First-principles data

DFT-r2SCAN run on rhombohedral CuBe3AlO5 (R3m, rhombohedral), temperature: 300 finished: lattice thermal conductivity along c at 300 K by the Boltzmann equation in r2SCAN = 31.49 W/(m K)
DFT-r2SCAN run on trigonal CuZn2ScO4 (P-3m1, trigonal), temperature: 300 finished: lattice thermal conductivity along c at 300 K by the Boltzmann equation in r2SCAN = 13.10 W/(m K)
DFT-r2SCAN run on AgCuZnGeTe4 (I-4), temperature: 300, grain: 20 finished: lattice thermal conductivity along c at 300 K by the Boltzmann equation in r2SCAN = 3.47 W/(m K)
r2SCAN+rVV10 run on rhombohedral Bi2SeS2 (R-3m, rhombohedral), temperature: 300 finished: lattice thermal conductivity along c at 300 K by the Boltzmann equation in r2SCAN = 0.86 W/(m K) [measured: Bi2SeS2 (Pnma): thermal conductivity 0.87 W/(m K) (polycrystal, 99% dense, 295 K, less the electrons' part, laser flash)]
DFT-r2SCAN run on triclinic GaSiP2ON5 (P1, triclinic), temperature: 300 finished: lattice thermal conductivity along c at 300 K by the Boltzmann equation in r2SCAN = 45.62 W/(m K)
r2SCAN+rVV10 run on orthorhombic WMo2S6 (Cmcm, orthorhombic), temperature: 300 finished: lattice thermal conductivity along c at 300 K by the Boltzmann equation in r2SCAN = 3.35 W/(m K)
DFT-r2SCAN run on tetragonal CuZn2Au3Si2Te8 (P-4, tetragonal), temperature: 300 finished: lattice thermal conductivity along c at 300 K by the Boltzmann equation in r2SCAN = 0.32 W/(m K)
DFT-r2SCAN run on AuAlO2 (R-3m), temperature: 300 finished: lattice thermal conductivity along c at 300 K by the Boltzmann equation in r2SCAN = 34.64 W/(m K)
DFT-r2SCAN run on triclinic AgAu3O6 (P1, triclinic), temperature: 300 finished: lattice thermal conductivity along c at 300 K by the Boltzmann equation in r2SCAN = 14.76 W/(m K)